## yttrium fluoroselenide (R3̄m)
PET-OMat-S (machine-learned potential) results
mean atomic volume: 22 A^3/atom
experimental value: YSeF (Pnma): volume 21.28 Å³/atom (diffraction)

## β-gallium(II) sulfide, neutral missing Ga atom, 32-atom supercell at +1% equibiaxial strain parallel to (0001), Ga-rich growth conditions
PBE+D3(BJ) results
formation energy E_f: 3.5 eV

## Pd-Cu-In compound Pd₂CuIn (P3m1)
LDA results
mean atomic volume: 15 A^3/atom

## Ba₃SnO₃Te (P6₃mc)
r²SCAN results
theoretical Kane energy parameter of the lowest vertical band-to-band transition: 0.00 eV

## Np-Pt-Al compound NpPt₁₅Al₄ (P4/mmm)
PBEsol results
mean atomic volume: 15 A^3/atom

## CdCu2S2 (I4/mmm)
PBEsol results
softest optical mode frequency at q = 0 (negative if unstable): 13.91 cm⁻¹

## cubic zirconium monocarbide, at 2 GPa
PBEsol results
mean density of states in a window of roughly ±0.2 eV centred on E_F: 0.153 states/eV per atom
⟨v_F⟩: 5.592 10⁵ m/s
ħω_p (directional average): 3.223 eV
(ρλ)_avg over directions: 30.32 10⁻¹⁶ Ω m²

## platinum(IV) oxide (P4₂/mnm), using the SnO₂ cell parameters
PBE results
mean density of states in a window of roughly ±0.2 eV centred on E_F: 0.711 states/eV per atom